Computed values

r2SCAN meta-GGA run on ErPtBi (F-43m), (110) surface, ending in ErPtBi over ErPtBi finished: vacuum work function = 3.70 eV
r2SCAN meta-GGA run on KAcRhO3 (C2/m, monoclinic) finished: cell volume per atom = 16.8 Å³ per atom
r2SCAN+U run on UNb2O7 (Cmcm, orthorhombic) finished: imaginary part of the interband dielectric function at 3 eV = 0.51, imaginary part of the interband dielectric function at 5 eV = 6.5
r2SCAN+rVV10 with HSE06 band edges run on ordered Hg0.5Zn0.5Se (Pna21, orthorhombic), Hg antisite on the Zn site, in the growth that favours it most finished: defect formation energy of the +2 charge state for EF at the valence band edge = 1.10 eV, defect formation energy of the 0 charge state for EF at the valence band edge = 0.19 eV
AMSET without the carriers' screening of phonons (r2SCAN's bands fitted to HSE06's, with spin-orbit coupling) run on Ba2ThTe4 (Pbam, orthorhombic), temperature: 900, bands: hse06, carriers: electrons, doping: 19 finished: electron mobility at 900 K (AMSET) = 5 cm² V⁻¹ s⁻¹, electron mobility μe at 900 K along the second-highest-mobility axis (AMSET) = 3 cm² V⁻¹ s⁻¹, Fröhlich scattering fraction for electrons in the impurity-free crystal at 900 K = 96 %, 1/τ_POP (electrons, pure crystal, 900 K) = 529.5 per ps, AMSET-calculated mobility at 900 K for an electron concentration of 10¹⁹ cm⁻³ = 4 cm² V⁻¹ s⁻¹, electron conductivity σn at 900 K (10¹⁹ electrons/cm³, AMSET) = 7 S/cm
r2SCAN+rVV10 run on CsLiNpBr5 (P-1, triclinic) finished: electron DOS effective mass = 16 m0, CB effective density of states at 300 K = 1.5e+21 cm^-3, energy difference from the first conduction band to the next with the same spin = 0.05 eV, absolute energy difference between the majority- and minority-spin conduction band edges = 0.79 eV, hole effective mass mp* = 27 m0, m*_DOS,h = 6.7 m0
HSE06 hybrid DFT run on Ti2Si (P63/mmc, hexagonal) finished: theoretical band gap = 0.00 eV
r2SCAN+rVV10 run on C4H12O14P2Zn (P-1, triclinic) finished: average phonon frequency of the Zn atoms = 169 cm^-1, average phonon frequency of the H atoms = 1673 cm^-1, average phonon frequency of the C atoms = 913 cm^-1, average phonon frequency of the P atoms = 639 cm^-1, average phonon frequency of the O atoms = 503 cm^-1
r2SCAN meta-GGA run on Zr4PtAl (I422, tetragonal) finished: second-order elastic constant C11 = 165 GPa, second-order elastic constant C12 = 108 GPa, second-order elastic constant C13 = 106 GPa, second-order elastic constant C33 = 155 GPa, second-order elastic constant C44 = 34.5 GPa, second-order elastic constant C66 = 6.5 GPa
r2SCAN+rVV10 run on NaGdBr4 (P-1, triclinic) finished: net magnetization = 1.17 μ_B/atom
DFT-LDA run on CaZnGa3 (I4mm, tetragonal) finished: DOS near EF (about ±0.2 eV) = 0.228 states/eV per atom
r2SCAN with HSE06 band edges run on stannite-type CuZn2InSe4, interstitial H atom (remark: further charges may be stable) finished: no-phonon line energy for hole trapping by the defect in charge state -1 = 1.13 eV, E_rel (h⁺ capture at q = -1) = 0.64 eV, mean energy of the phonons coupled to hole capture by a centre of charge -1 = 9 meV, lower bound on the Huang–Rhys factor S for hole capture in charge state -1 = 73.4, classical barrier height Eb for nonradiative h⁺ capture at q = -1 = 0.09 eV, free-to-bound emission peak (radiative hole capture, initial q = -1) = 0.49 eV
r2SCAN meta-GGA run on ScHfSi4 (Amm2, orthorhombic) finished: unscreened plasma frequency = 4.32 eV, vF,rms = 6.87 ×10⁵ m/s, figure of merit ρ0λ = 19.2 ×10⁻¹⁶ Ω m², ħω_p,min = 2.91 eV, plasma frequency along the direction where it is highest = 5.16 eV, product of resistivity and electron mean free path along the most favourable axis = 14.1 ×10⁻¹⁶ Ω m²
r2SCAN meta-GGA run on Y4UAs5 (I4/m, tetragonal) finished: n(Y 4d) per atom summed over filled states = 1.9, n(U 6d) per atom summed over filled states = 2.5, n(U 5f) per atom summed over filled states = 2.9, centroid of the occupied U 5f PDOS (EF = 0) = -0.73 eV, n(As 4s) per atom summed over filled states = 1.5, centroid of the occupied As 4s PDOS (EF = 0) = -10.73 eV
DFT-LDA run on praseodymium calcium oxyborate (Cm, monoclinic) (remark: of the electrons alone, at long wavelengths) finished: RI = 1.82, optical anisotropy Δn = 0.0387
r2SCAN with HSE06 band edges run on Sr2O(CN2) (R-3m, rhombohedral), N antisite on the O site finished: zero-phonon line for electron capture in charge state 0 = 2.77 eV, dFC (electron capture, initial charge state 0) = 0.81 eV, mean phonon energy ħω for electron capture at q = 0 = 43 meV, PL band maximum ħω_max for radiative capture of a CBM electron in charge state 0 = 1.96 eV
r2SCAN+rVV10 run on PdAu2F8 (C2/m) finished: n(Pd 4d) per atom summed over filled states = 7.7, band center ε_4d − E_VBM of occupied Pd states = -3.68 eV, n(Au 5d) per atom summed over filled states = 9.1, band center ε_5d − E_VBM of occupied Au states = -2.39 eV, n(F 2p) per atom summed over filled states = 5.5, band center ε_2p − E_VBM of occupied F states = -4.08 eV
r2SCAN meta-GGA run on Y2RhSn (P21/m, monoclinic) finished: ρλ along the worst axis = 62.4 ×10⁻¹⁶ Ω m²
r2SCAN meta-GGA run on KYbSiS4 (P21, monoclinic) (remark: without LO-TO splitting) finished: highest-frequency Γ mode without LO–TO splitting = 547 cm^-1
SevenNet-0 (machine-learned potential) run on InGaAlSb3 (Cm, monoclinic), -3% uniaxial strain along [001] (remark: without LO-TO splitting) finished: highest-frequency Γ mode without LO–TO splitting = 282 cm^-1
HSE06 hybrid DFT run on LiMnO4 (Cmcm) finished: theoretical minimum direct energy gap = 2.70 eV, theoretical band gap including spin-orbit coupling = 2.64 eV
r2SCAN meta-GGA run on Y2In2Ga (C2/m, monoclinic) finished: Re εr at 633 nm wavelength = 3.5, optical dielectric constant (imaginary part, 633 nm) = 21
r2SCAN meta-GGA run on La4YMg5 (P4/mmm, tetragonal) finished: theoretical band gap = 0.00 eV
r2SCAN+rVV10+SOC run on CCl3F3Sn (C2/m, monoclinic) finished: enthalpy of formation = -1.38 eV per atom
r2SCAN meta-GGA run on Cs2CeO3 (Cmc21) finished: enthalpy of formation = -2.52 eV per atom
r2SCAN meta-GGA run on Sr2CaRuO6 (P21/c, monoclinic) finished: magnetic polarization J = 0.17 T, spin polarization of the density of states at the Fermi level = 100 %
HSE06 hybrid DFT run on Cs3GaF6 (R-3), (11-20) surface, 10.1 Å film (remark: doubtful: the cells may differ in a second way, such as a distortion that only some of them made, so their differences needn't come from the stated change) finished: surface ionization energy = 8.54 eV
DFT-LDA run on LaNiSb2 (P4/nmm), +0.5% biaxial strain in the (110) plane finished: DOS near EF (about ±0.2 eV) = 0.655 states/eV per atom
r2SCAN+rVV10 run on Mn5PtAs2 (P-4m2) finished: ρ = 8.43 g/cm³, energy relative to the most stable decomposition products = 39 meV/atom, atomization energy per atom = 4.13 eV per atom, density of states at the Fermi level = 0.31 per eV per atom
r2SCAN + spin-orbit coupling run on rhodium(III) sulfide (Pbcn, orthorhombic) (remark: The undoped crystal's own electrons and holes change the coefficient by 10 μV/K or more up to 10¹⁹ per cm³ at 600 K and up to 10²⁰ at 900 K, and the second set's often at heavier doping and lower temperature too. Those values hang on the gap, and on giving electrons and holes the same relaxation time. r2SCAN usually makes a gap too narrow) finished: undoped conductivity σ along lattice vector a divided by scattering time τ at 300 K = 0.00031 ×10¹⁸ per Ω m s, undoped conductivity σ along lattice vector a divided by scattering time τ at 600 K = 0.058 ×10¹⁸ per Ω m s, undoped conductivity σ along lattice vector a divided by scattering time τ at 900 K = 0.47 ×10¹⁸ per Ω m s, undoped electrical conductivity over relaxation time along the b axis at 300 K = 0.00023 ×10¹⁸ per Ω m s, undoped electrical conductivity over relaxation time along the b axis at 600 K = 0.057 ×10¹⁸ per Ω m s, undoped electrical conductivity over relaxation time along the b axis at 900 K = 0.52 ×10¹⁸ per Ω m s
r2SCAN+rVV10 and r2SCAN run on ZnBeTe2 (P-4m2, tetragonal) finished: position of the strongest Raman peak = 76 cm^-1, percent area of the most intense Raman band = 54, scattering efficiency of the strongest Raman line = 820 ×10⁻⁹ per cm per sr, differential Raman cross section per unit volume summed over all lines = 1500 ×10⁻⁹ per cm per sr, average electronic permittivity εel = 7.36
r2SCAN+rVV10 run on hexagonal boron nitride, +4.5% shear strain between [11-20] and [1-100] finished: theoretical min. direct gap = 5.071 eV [expt.: BN (hexagonal (h-BN), P63/mmc): smallest direct gap 6.4 eV (film, 300 K, photocurrent spectroscopy)]